Simulation summary

Crystal	Space group	Method	Result	measured
BiTeCl (bismuth tellurochloride)	P63mc	vdW-DF3-opt2	formation energy per atom -0.66 eV/atom	formation enthalpy -165.2 kJ/mol (298 K, from decomposition vapour pressure data)
ULaO4	R-3m	r²SCAN+U	calculated minimum direct energy gap 1.58 eV; calculated band-gap energy (incl. SOC) 1.24 eV	-